Computed values

Formula; Space group; Case; Method; Result; experimental value
Rh₂Pd₃; R-3m; -0.8% uniaxial strain parallel to [1-100]; PBEsol+DMFT; Sommerfeld parameter γ 22.890 mJ/(mol K²); -
Sc5SeS4; R-3m; -; r2SCAN; "heat capacity at 50 K and constant volume 48 J/(mol K); heat capacity at 100 K and constant volume 129 J/(mol K); heat capacity at 200 K and constant volume 203 J/(mol K); heat capacity at 298 K and constant volume 226 J/(mol K); heat capacity at 600 K and constant volume 243 J/(mol K); heat capacity at 1000 K and constant volume 247 J/(mol K)"; -
Sc2S3; C2/c; -; r2SCAN; "lowest Γ-point phonon frequency excluding acoustic modes (imaginary reported as negative) 116.1 cm^-1; average linear thermal expansion coefficient at room temperature 10.70 10⁻⁶/K; mode-averaged Grüneisen parameter at room temperature 1.182; isobaric heat capacity at room temperature 113.30 J/(mol K); standard entropy at 298.15 K 129.40 J/(mol K)"; Sc2S3 (Fddd): standard entropy 29.5 cal/(mol K) (298 K)
LaY₂Co₂B₂N₃; I4/mmm; -; PBEsol+DMFT; Sommerfeld parameter γ 5.46 mJ/(mol K²); -
MgCu₄ZnGa₂; P4/mmm; -; r2SCAN; "formation energy relative to the convex hull 66 meV/atom; atomisation energy per atom 3.16 eV per atom; N(EF) 0.19 per eV per atom; bare Sommerfeld coefficient 3.52 mJ/(mol K²); D_calc 7.57 g/cc"; -
YGe; Cmcm; -; r2SCAN; "formation energy relative to the convex hull 28 meV/atom; atomisation energy per atom 4.95 eV per atom; N(EF) 0.46 per eV per atom; bare Sommerfeld coefficient 2.16 mJ/(mol K²); D_calc 5.87 g/cc"; -
Y2Pt4Zn3Ga; P-4m2; -; r2SCAN; "formation energy relative to the convex hull 62 meV/atom; atomisation energy per atom 4.71 eV per atom; N(EF) 0.46 per eV per atom; bare Sommerfeld coefficient 10.9 mJ/(mol K²); D_calc 11.24 g/cc; formation energy per atom including spin-orbit coupling -0.868 eV per atom"; -
Ni₃Ge₂; Pnma; -; a learned potential, harmonic, at constant volume, without any electrons' part, on a structure that the potential relaxed and DFT didn't; lattice specific heat Cv at 298 K (harmonic phonons, ML potential) 116.0 J/(mol K); -
Ti₂Fe₂RhPtAl₂; P-4m2; -; PBEsol+DMFT; Sommerfeld parameter γ 20.208 mJ/(mol K²); -
La₂PdZn₇; P-4m2; -; r2SCAN; "formation energy relative to the convex hull 31 meV/atom; atomisation energy per atom 2.65 eV per atom; N(EF) 0.62 per eV per atom; bare Sommerfeld coefficient 14.6 mJ/(mol K²); D_calc 7.23 g/cc"; -
V2O3; C2/c; -; harmonic phonons (r2SCAN+U, with PBEsol+U's Born charges); "ratio of upper to lower edge of the lowest phonon band gap (r2SCAN+U, 1 if no gap) 1; r2SCAN+U ZPE 72.3 meV/atom; S_vib (298 K, r2SCAN+U) 76.0 J/(mol K); phonon heat capacity at 298 K in the harmonic approximation (r2SCAN+U) 92.5 J/(mol K)"; "V2O3 (R-3c): heat capacity 103.23 J/(mol K) (298 K); V2O3 (corundum, R-3c): standard entropy 23.5 cal/(mol K) (298.15 K)"
monazite LaPO₄; -; -; r2SCAN; "equilibrium volume at room temperature 13.00 Å³/atom; density at room temperature 4.98 g/cc; static bulk modulus B0 113 GPa; bulk modulus at 0 K 110 GPa; bulk modulus at room temperature 108 GPa; Cp(300 K) 102.6 J/(mol K)"; volume 12.74 Å³/atom (diffraction), density 5.08 g/cm³ (monazite, calculated from cell), bulk modulus 117 GPa (polycrystal), heat capacity 101.55 J/(mol K) (298 K)
CaAgGe₂; P2₁/m; -; r2SCAN; "formation energy relative to the convex hull 40 meV/atom; atomisation energy per atom 3.56 eV per atom; N(EF) 0.24 per eV per atom; bare Sommerfeld coefficient 2.24 mJ/(mol K²); D_calc 5.73 g/cc"; -
FeNiRh₄Ga₂; P4/mmm; -; r2SCAN; "formation energy relative to the convex hull 0.0 meV/atom; atomisation energy per atom 5.08 eV per atom; N(EF) 0.64 per eV per atom; bare Sommerfeld coefficient 12.00 mJ/(mol K²); D_calc 10.48 g/cc"; -
Mn₂TiO₆; P-31m; -; r2SCAN+U; "heat capacity at 50 K and constant volume 7.2 J/(mol K); heat capacity at 100 K and constant volume 40.5 J/(mol K); heat capacity at 200 K and constant volume 114.3 J/(mol K); heat capacity at 298 K and constant volume 158.4 J/(mol K); heat capacity at 600 K and constant volume 204.3 J/(mol K); heat capacity at 1000 K and constant volume 216.9 J/(mol K)"; -
TaPt₃Cu; C2/c; -; r2SCAN; "formation energy relative to the convex hull 63 meV/atom; atomisation energy per atom 6.34 eV per atom; N(EF) 0.45 per eV per atom; bare Sommerfeld coefficient 5.25 mJ/(mol K²); D_calc 18.4 g/cc; formation energy per atom including spin-orbit coupling -0.543 eV per atom"; -
V₉InSn₂; P4₂/mmc; -; PBEsol+DMFT at 600 K with a fixed double counting; "magnetic-ion contribution to the states at the poorer edge of the DMFT gap (0 if there is no gap or a wide band sets it) 0.00 %; electronic heat capacity coefficient by DMFT 88 mJ/(mol K²)"; -
SrPdCu; P-6m2; -; r2SCAN; "formation energy relative to the convex hull 44 meV/atom; atomisation energy per atom 3.62 eV per atom; N(EF) 0.33 per eV per atom; bare Sommerfeld coefficient 2.34 mJ/(mol K²); D_calc 6.30 g/cc"; -
SrPtIn; Pnma; -; r2SCAN+rVV10, harmonic, at constant volume; harmonic vibrational heat capacity at 298 K calculated with r2SCAN 73.2 J/(mol K); -
Ir3CuZn4; I4/mmm; -; r2SCAN; "formation energy relative to the convex hull 27 meV/atom; atomisation energy per atom 4.10 eV per atom; N(EF) 0.32 per eV per atom; bare Sommerfeld coefficient 5.92 mJ/(mol K²); D_calc 14.06 g/cc; formation energy per atom including spin-orbit coupling -0.194 eV per atom"; -
Li₁₈ZnNi₃Mn₄(CO₃)₈F₁₈; P-1; -; a learned potential, quasi-harmonic to first order, at constant pressure, without any electrons' part, on a structure that the potential relaxed and DFT didn't; heat capacity at constant pressure at 300 K by a learned potential 1353 J/(mol K); -
HfZr2TiPt4; Pm; -; a learned potential, harmonic, at constant volume, without any electrons' part, on a structure that the potential relaxed and DFT didn't; lattice specific heat Cv at 298 K (harmonic phonons, ML potential) 191.2 J/(mol K); -
Ni₃Sn₄:Pt,Sb (1 Pt_Ni per 9 Ni sites, 1 Sb_Sn per 12 Sn sites); -; -; r2SCAN; "relative formation volume ΔVf/V_elements -12.3 %; heat of formation (ΔH_form) -0.280 eV/atom; energy with respect to the most stable combination of other phases 0.010 eV/atom"; -
Sr₃GaN₃; P6₃/m; -; r2SCAN; "entropy of lattice vibrations at 50 K 15.4 J/(mol K); entropy of lattice vibrations at 100 K 56.0 J/(mol K); entropy of lattice vibrations at 200 K 130.2 J/(mol K); entropy of lattice vibrations at 298 K 186.2 J/(mol K); entropy of lattice vibrations at 600 K 298.2 J/(mol K); entropy of lattice vibrations at 1000 K 385.0 J/(mol K)"; -
Fe₃Co₅; Imm2; -; r2SCAN; "formation energy relative to the convex hull 36 meV/atom; atomisation energy per atom 4.83 eV per atom; N(EF) 0.63 per eV per atom; bare Sommerfeld coefficient 12.00 mJ/(mol K²); D_calc 8.50 g/cc"; -
SrAu₉In₂; R-3m; -; r2SCAN; "formation energy relative to the convex hull 65 meV/atom; atomisation energy per atom 3.39 eV per atom; N(EF) 0.31 per eV per atom; bare Sommerfeld coefficient 8.6 mJ/(mol K²); D_calc 13.92 g/cc; formation energy per atom including spin-orbit coupling -0.274 eV per atom"; -
alpha-cristobalite-like CO2; P41212; -; r2SCAN; "average linear thermal expansion coefficient at room temperature 5.280 10⁻⁶/K; mode-averaged Grüneisen parameter at room temperature 0.893; isobaric heat capacity at room temperature 34.29 J/(mol K); standard entropy at 298.15 K 22.569 J/(mol K)"; -
IrAuZn₂; I4/mmm; -; r2SCAN; "formation energy relative to the convex hull 33 meV/atom; atomisation energy per atom 3.59 eV per atom; N(EF) 0.25 per eV per atom; bare Sommerfeld coefficient 2.32 mJ/(mol K²); D_calc 14.97 g/cc; formation energy per atom including spin-orbit coupling -0.213 eV per atom"; -
Na₅AuO₄; C2/m; -; r2SCAN; "heat capacity at 50 K and constant volume 36 J/(mol K); heat capacity at 100 K and constant volume 100 J/(mol K); heat capacity at 200 K and constant volume 178 J/(mol K); heat capacity at 298 K and constant volume 210 J/(mol K); heat capacity at 600 K and constant volume 238 J/(mol K); heat capacity at 1000 K and constant volume 245 J/(mol K)"; -
Y₄AgIn; P4/mmm; -; r2SCAN; "formation energy relative to the convex hull 49 meV/atom; atomisation energy per atom 3.93 eV per atom; N(EF) 0.68 per eV per atom; bare Sommerfeld coefficient 9.60 mJ/(mol K²); D_calc 5.70 g/cc"; -
Zr₅VRu₄; P4/mmm; -; r2SCAN; "formation energy relative to the convex hull 0.0 meV/atom; atomisation energy per atom 6.42 eV per atom; N(EF) 0.31 per eV per atom; bare Sommerfeld coefficient 7.3 mJ/(mol K²); D_calc 8.55 g/cc"; -
ordered Ga₀.₅Al₀.₅Sb; P2₁/m; -; r2SCAN; "average linear thermal expansion coefficient at room temperature 6.132 10⁻⁶/K; mode-averaged Grüneisen parameter at room temperature 0.730; isobaric heat capacity at room temperature 46.76 J/(mol K); standard entropy at 298.15 K 70.84 J/(mol K)"; -